DFT results

formula & symmetry & case & functional & result & lab value \\
\hline
Na2Mn2O3 & P43212 & - & r2SCAN+U & calculated smallest valence-to-conduction band separation at the same k-point 1.40 eV & - \\
RbTaTeO$_{6}$ & Imma & - & HSE06 & calculated smallest valence-to-conduction band separation at the same k-point 4.56 eV; calculated band-gap energy (incl. SOC) 4.12 eV; calculated lowest direct energy gap with spin–orbit effects 4.57 eV & - \\
CaZn$_{2}$P$_{2}$ & P-3m1 & at the r2SCAN geometry & QSGW & calculated smallest valence-to-conduction band separation at the same k-point 2.36 eV & - \\
CaGe$_{3}$Se$_{4}$ & R3m & - & B3LYP & calculated smallest valence-to-conduction band separation at the same k-point 1.92 eV; calculated band-gap energy (incl. SOC) 1.76 eV; mass per unit volume 4.45 g cm⁻³; energy relative to the most stable decomposition products 43 meV/atom & - \\
Mn$_{6}$O$_{7}$F$_{5}$ & Amm2 & - & HSE06 & calculated smallest valence-to-conduction band separation at the same k-point 2.46 eV & - \\
Na2Cu3(SeO3)4·4H2O & P21/c & - & HSE06 & calculated smallest valence-to-conduction band separation at the same k-point 4.11 eV & - \\
BaUCuAs$_{3}$ & Cmcm & - & r2SCAN+rVV10 & calculated smallest valence-to-conduction band separation at the same k-point 0.07 eV; calculated band-gap energy (incl. SOC) 0.00 eV & - \\
V4O5F7 & P1 & - & r2SCAN+U & calculated smallest valence-to-conduction band separation at the same k-point 1.05 eV & - \\
KTl$_{3}$In$_{2}$Br$_{6}$ & C2/m & - & HSE06 & calculated smallest valence-to-conduction band separation at the same k-point 2.61 eV; calculated band-gap energy (incl. SOC) 2.46 eV; calculated lowest direct energy gap with spin–orbit effects 2.48 eV & - \\
AlSbO3 & R-3 & - & HSE06 & calculated smallest valence-to-conduction band separation at the same k-point 4.74 eV & - \\
In$_{2}$Te$_{3}$ & Cm & - & HSE06 & calculated smallest valence-to-conduction band separation at the same k-point 1.09 eV; calculated band-gap energy (incl. SOC) 0.55 eV; calculated lowest direct energy gap with spin–orbit effects 1.02 eV & In2Te3 (F-43m): smallest direct gap = 1.14 eV (298 K), band gap = 1.0 eV (298 K) \\
SnV$_{4}$O$_{12}$ & P-1 & - & HSE06 & calculated smallest valence-to-conduction band separation at the same k-point 3.66 eV; calculated band-gap energy (incl. SOC) 3.65 eV & - \\
TlNbTeO$_{6}$ & Ima2 & - & HSE06 & calculated smallest valence-to-conduction band separation at the same k-point 4.45 eV; calculated band-gap energy (incl. SOC) 4.17 eV & - \\
Ra2MnNpO6 & Fm-3m & - & HSE06 & calculated smallest valence-to-conduction band separation at the same k-point 2.67 eV & - \\
Y$_{2}$O$_{2}$Se & P-3m1 & - & HSE06 & calculated smallest valence-to-conduction band separation at the same k-point 3.40 eV; calculated band-gap energy (incl. SOC) 3.04 eV; calculated lowest direct energy gap with spin–orbit effects 3.26 eV & - \\
BeWMoN$_{4}$ & R3m & - & HSE06 & calculated smallest valence-to-conduction band separation at the same k-point 0.83 eV & - \\
Cs$_{2}$MoBr$_{2}$Cl$_{4}$ & I4/mmm & - & HSE06 & calculated smallest valence-to-conduction band separation at the same k-point 1.48 eV & - \\
AgCuInCl$_{6}$ & C2 & - & HSE06 & calculated smallest valence-to-conduction band separation at the same k-point 1.99 eV & - \\
CoTiV$_{4}$O$_{12}$ & C2 & - & r2SCAN+U & calculated smallest valence-to-conduction band separation at the same k-point 1.18 eV & - \\
potassium red bronze (KMo$_{3}$O$_{9}$) & - & at the r2SCAN geometry & G₀W₀@HSE06 & calculated smallest valence-to-conduction band separation at the same k-point 1.62 eV & - \\
Mg$_{2}$Al$_{2}$Se$_{4}$S & P-3m1 & - & r2SCAN+rVV10 & calculated smallest valence-to-conduction band separation at the same k-point 2.06 eV & - \\
Ba$_{2}$Cu$_{2}$Cd$_{2}$S$_{5}$ & C2/m & - & HSE06 & calculated smallest valence-to-conduction band separation at the same k-point 2.27 eV & band gap = 2.21 eV (UV-vis diffuse reflectance) \\
Ba$_{2}$Fe$_{3}$F$_{10}$ & P2$_{1}$/c & - & r2SCAN+U & calculated smallest valence-to-conduction band separation at the same k-point 3.05 eV & - \\
Ag$_{2}$HgGeS$_{4}$ & Pc & - & HSE06 & calculated smallest valence-to-conduction band separation at the same k-point 1.58 eV; calculated band-gap energy (incl. SOC) 1.57 eV; mass per unit volume 5.47 g cm⁻³; energy relative to the most stable decomposition products -15 meV/atom & Ag2HgGeS4 (orthorhombic): density = 5.629 g/cm³ (X-ray density) \\